Crystal & Space group & Case & Theory & Result & lab value \\
\hline
La2SnTe (lanthanum tin telluride) & R-3m & - & PBE & volume 35.3 Å³ per atom & - \\
LiPd2Si2 (lithium palladium silicide) & I4/mmm & - & PET-OMAD, Reuss's bound at 300 K (on a structure that the potential relaxed and DFT didn't) & Reuss bulk modulus at 300 K by a learned potential 83 GPa & - \\
InBNAs & R3m & - & PET-OMat-S (machine-learned potential) & volume 15.3 Å³ per atom & - \\
Al2PSb & P-4m2 & at 4 GPa & PBE & hole mass (harmonic mean over directions) 0.252 m_e & - \\
Sr2Y2P3H & R-3m & - & HSE06 & formation energy -1.34 eV per atom & - \\
calcite-type ScBO3 & R-3c & - & PBE & volume 10.3 Å³ per atom & volume = 9.93 Å³/atom (diffraction) \\
hexagonal La2O2S & - & biaxial ε∥ = +3%, (0001) plane & PBE & hole mass (harmonic mean over directions) 2.076 m_e & - \\
D022 TaAl3 & - & under an applied pressure of 6 GPa & PBEsol & lattice constant a 3.779 Å; lattice constant c 8.385 Å; density 7.262 g/cm³; mean distance to the nearest neighbour 2.672 Å; shortest distance from Al to its first shell of neighbours 2.672 Å; longest distance from Al to its first shell of neighbours 2.822 Å & TaAl3 (I4/mmm) at ambient pressure: density = 7.02 g/cm³ (given as specific gravity); TaAl3 (tI8, I4/mmm) at ambient pressure: a = 3.84 Å \\
SnBr2 (tin bromide) & Pnma & - & optB86b-vdW & magnetic moment 0.00 μB per atom & - \\
Ti6O3Te4I2 & Immm & - & r2SCAN+D4 & volume 23.2 Å³ per atom & - \\
Pb2SnS3 (lead tin sulfide) & P-3m1 & - & LDA & calculated band gap 0.00 eV & - \\
BaAg2As2 & I4/mmm & - & r2SCAN+rVV10 & volume 23.1 Å³ per atom & volume = 23.02 Å³/atom (295 K, diffraction) \\